According to r2SCAN+rVV10, SnF2 in C2/m has an effective mass of electrons at an angle of 19° to [101] of 0.50 m_e, a conduction-band effective mass along the [10−1] axis of 0.79 m_e and an electron effective mass along the b axis of 1.1 m_e.

At the r2SCAN+U level, CoCsF6 in C2/m shows a largest sphere-integrated spin magnetic moment of 1.57 μB.

At the DFT (r2SCAN) level, CrB-type nickel monoboride shows an enthalpy of formation of -0.24 eV atom⁻¹. In experiments on it, the formation enthalpy is -46 kJ/mol, or -0.2384 eV/atom (quoted from thermochemical reference data).

According to HSE06 with spin–orbit coupling, BiLa2O5 in P2_1/c has an intrinsic electrical conductivity in the most conductive direction divided by the relaxation time at room temperature of 1.8 ×10¹⁸ per Ω m s, an intrinsic electrical conductivity in the most conductive direction divided by the relaxation time at 600 K of 12 ×10¹⁸ per Ω m s, an intrinsic electrical conductivity in the most conductive direction divided by the relaxation time at 900 K of 23 ×10¹⁸ per Ω m s, an undoped electrical conductivity over relaxation time along the second principal axis at room temperature of 0.26 ×10¹⁸ per Ω m s, an undoped electrical conductivity over relaxation time along the second principal axis at 600 K of 1.9 ×10¹⁸ per Ω m s and an undoped electrical conductivity over relaxation time along the second principal axis at 900 K of 4.2 ×10¹⁸ per Ω m s.

At the DFT (r2SCAN) level, LaSc2Cu4Al in R-3m shows a shear elastic modulus of 26.0 GPa, an E-modulus of 69.5 GPa, a Poisson's ratio σ of 0.34, a density ρ of 5.70 g cm⁻³, a bulk modulus of elasticity of 71.0 GPa and an A^U of 0.44.

According to DFT (r2SCAN), CoFePt2 in I4/mmm has a calculated band gap Eg of 0.00 eV.

According to DFT (r2SCAN), Cs2F6ScTl in Fm-3m has a calculated minimum direct band gap with spin-orbit coupling of 5.21 eV.

According to DFT (r2SCAN), PdPtZn2 in P4/mmm has a principal EFG component Vzz at the Pd site of 6.86 ×10²¹ V/m², a Pd quadrupolar asymmetry parameter ηQ of 0.00, a magnitude of the Pd quadrupole coupling constant of 110 MHz, a maximum palladium nuclear quadrupole resonance (NQR) frequency of 32.9 MHz, a principal EFG component Vzz at the Zn site of 2.45 ×10²¹ V/m² and a Zn quadrupolar asymmetry parameter ηQ of 0.78.

According to DFT (r2SCAN), HZO in P-4m2 (superlattice with 1/1 periodicity) (remark: doubtful) has a κph(300 K) perpendicular to the c axis of 3.922 W/m-K.

According to r2SCAN+rVV10, orthorhombic LaInO3(100) with a 3C-Ag(110) overlayer (remark: this method failed a lab check: work of separation) has a separation work of 1.11 J m⁻².

According to DFT (r2SCAN), Pt5Rh7 in C2/m has a Rh 4d PDOS per atom integrated over occupied states of 8.2, a mean energy of the filled rhodium 4d states measured from the Fermi level of -2.95 eV, a Pt 5d PDOS per atom integrated over occupied states of 8.8 and a mean energy of the filled platinum 5d states measured from the Fermi level of -3.90 eV.

At the DFT (r2SCAN) level, O5Sc2Ti in Cmc2_1 shows a density ρ of 3.62 g cm⁻³ and a cohesive energy per atom of 7.03 eV atom⁻¹.